DFT results

CoMnV<sub>6</sub> (space group Cmmm, #65), Cmmm ordering
functional: r²SCAN+rVV10
cell volume per atom: 12.1 Å3/atom

CuHgSe<sub>2</sub>O<sub>6</sub> (space group P2<sub>1</sub>/c, #14)
functional: PBEsol
cell volume per atom: 14.7 Å3/atom
lab value: volume = 14.51 Å³/atom (293 K, diffraction)